First-principles data

With r²SCAN, we obtain for AuRuY₂ [#123] a resistivity times mean free path along worst axis of 14.8 ×10⁻¹⁶ Ω m². With r²SCAN, we obtain for L12 Mn₃Ge [#221] a states at the Fermi level per eV per atom of its element (Mn 3d) of 0.57, a states at the Fermi level per eV per atom of its element (Ge 4s) of 0.019 and a states at the Fermi level per eV per atom of its element (Ge 4p) of 0.17. Calculations on ZnSrBaB₂O₆ [#8] with mTASK yield an electron effective mass of 0.52 electron masses. With r²SCAN, we obtain for Ag₂BaAs₂ [#139] a magnetic moment of 0.00 μB per atom. With r²SCAN, we obtain for a V_O⁰ center in tetragonal MoMgSr₂O₆ (O-rich limit) a formation energy of 4.83 eV. With HSE06, we obtain for Au₂BaGeS₄ [#23] an electronic permittivity of 5.83, a refractive index of 2.41, a birefringence of 0.221, a reflectance below the gap of 0.172 and an electronic polarisability of 29.0 Å³ per formula unit. With r²SCAN, we obtain for Hf₄FeS₈ [#12] a mean Bader basin volume (Fe) of 11.5 Å³, a mean Bader basin volume (Hf) of 12.3 Å³ and a mean Bader basin volume (S) of 25.4 Å³. With r2SCAN shifted to the HSE06 gap + spin-orbit coupling, we obtain for PbZnCs₂ [#63] a computed onset above band gap of 0.26 eV, an onset of direct absorption at 10 per μm of 1.23 eV, a direct absorption at 589 nm of 55 per μm and an efficiency of an ideal solar cell 0.5 μm thick by direct absorption of 19.7 %. With r2SCAN+rVV10, we obtain for PtPdTe₃ [#148] a formation energy of -0.31 eV per atom. With r²SCAN, we obtain for Sr2Mg3Rh2 [C2/m] a field gradient Vzz (Sr) of -6.66 ×10²¹ V/m², a field gradient's asymmetry (Sr) of 0.63, a quadrupole coupling size (Sr) of 49.1 MHz, a highest NQR line (Sr) of 7.92 MHz, a field gradient Vzz (Rh) of -5.16 ×10²¹ V/m² and a field gradient's asymmetry (Rh) of 0.77. Calculations on CuAl2Si2O7F2 [Pnma] with r²SCAN yield a bulk modulus of 139 GPa. Calculations on a sheet of Hf₂PSe₂ [#166] (1-layer) with OFR2 yield a density of states within about 0.2 eV of the Fermi level of 0.311 states/eV per atom. With r²SCAN, we obtain for Ti₇AlN₈ [#225] a field gradient Vzz (Al) of 0.00 ×10²¹ V/m². With r2SCAN+rVV10, we obtain for CeSbOS₂ [#11] a nearest neighbours (Ce–O) of 2.35 Å and a nearest neighbours (Sb–S) of 2.42 Å. With r2SCAN+D3(BJ), we obtain for SbGa3Se6 [P21/m] (on the lattice of SbAs3Se6) a hole mass (harmonic mean over directions) of 0.983 m_e. Calculations on interstitial Pr in Pr4Ga2O9 [P21/c] with DD-RSH-CAM (remark: further charges may be stable; 4f levels left out) yield a transition level above valence band (+3/+1) of 5.22 eV and a transition level below conduction band (+3/+1) of 1.44 eV. With r²SCAN, we obtain for Cu₆SrAs₄ [#187] a density of 7.24 g/cm³, an energy above competing phases of 123 meV/atom, a cohesive energy of 3.49 eV/atom and a states at Fermi level of 0.43 per eV per atom. Calculations on Cr₂ZnO₆ [#12] with r2SCAN+U yield an energy above hull of 122 meV/atom and a density of 3.97 g/cm³. With r2SCAN+rVV10, we obtain for C₈H₁₀Mn₃N₈O₁₀ [#14] a gap slope with pressure of -118 meV/GPa, a computed gap slope with log volume of 2.64 eV, a computed least direct gap slope with log volume of 2.62 eV, a log moment slope with log volume of 0.01 and a hydrostatic bulk modulus of 22.4 GPa. Calculations on Gd6Mg23C [Fm-3m] with r²SCAN yield a volume of 24.1 Å³ per atom. Experimentally, it has a volume of 24.47 Å³/atom (298 K, diffraction). With r²SCAN, we obtain for Mg7Ti9N16 [P-42m] a density of 4.45 g/cm³, an energy above competing phases of 28 meV/atom, a cohesive energy of 5.68 eV/atom and a states at Fermi level of 0.16 per eV per atom. Calculations on Cu6AuGe2 [Immm] with r²SCAN yield a states at the Fermi level of 0.25 per eV per atom. Calculations on AuNaH₂ [#166] with r2SCAN shifted to the HSE06 gap yield a computed onset above band gap of 0.12 eV, an onset of direct absorption at 10 per μm of 2.78 eV, a direct absorption at 589 nm of 0.00 per μm and an efficiency of an ideal solar cell 0.5 μm thick by direct absorption of 7.6 %. Calculations on Pt₄CoLa₇ [#8] with r²SCAN yield a states at Fermi level with spin-orbit coupling of 0.71 per eV per atom and a cohesive energy with spin-orbit coupling of 5.17 eV/atom. With r²SCAN, we obtain for BiCu₂Sc₂ [#127] a mean Bader basin volume (Sc) of 12.2 Å³, a mean Bader basin volume (Cu) of 19.8 Å³ and a mean Bader basin volume (Bi) of 30.7 Å³. With r²SCAN, we obtain for NbPd6Ga [P4/mmm] (remark: metallic, and in good metals electrons carry most of the heat) an electronic thermal conductivity by Wiedemann Franz at 300 K (PBEsol) of 28 W/(m K), a bulk over shear modulus of 2.36, a longitudinal sound speed of 5.21 km/s, a transverse sound speed of 2.71 km/s, a mean sound speed of 3.03 km/s, a Debye temperature of 366 K and a minimum lattice thermal conductivity of 0.97 W/(m K). Calculations on NpYK₂Se₄ [#10] with r2SCAN+rVV10 yield an electron mass (along b) of 0.35 m_e, an electron mass (at 7° from a) of 0.57 m_e and an electron mass (at 7° from the normal to the ab plane) of 0.77 m_e. With r²SCAN, we obtain for GaInZnO₄ [#160] an electron Frohlich coupling of 1.01, an electron polaron binding of 71 meV, an electron polaron mass of 0.27 m_e, a hole Frohlich coupling of 3.72, a hole polaron binding of 269 meV and a mean longitudinal polar phonon of 69 meV. Calculations on Rh₄Ba₂Si₅ [#63] with r²SCAN yield a volume of 18.9 Å³ per atom. Calculations on Ir₉Ru₂Co [#123] with r²SCAN yield a nearest neighbours (Ru–Ir) of 2.67 Å, a nearest neighbours (Co–Ir) of 2.69 Å and a nearest neighbours (Ir–Ir) of 2.69 Å. With r2SCAN+rVV10, we obtain for CuNiS2 [Cmc21] a bulk modulus of 92 GPa. Calculations on tetragonal TiAl (110) on an orthorhombic InGaN₂ (100) [wurtzite (11-20)] substrate with r2SCAN+rVV10 yield a shortest distance across of 1.94 Å and an interface dipole of 0.63 eV.